Calculated properties

MnP-type NiSi [Pnma, orthorhombic] (-1% axial strain in the [001] direction) was studied in GGA-PBEsol, where its volume equals 11.8 Å³ per atom. Measurements on unstrained NiSi (Pnma) find a volume of 12.09 Å³/atom (diffraction).
tetragonal Hf2CrB2 [P4/mbm, tetragonal] was studied in r²SCAN, where its net magnetic moment equals 0.00 μB per atom.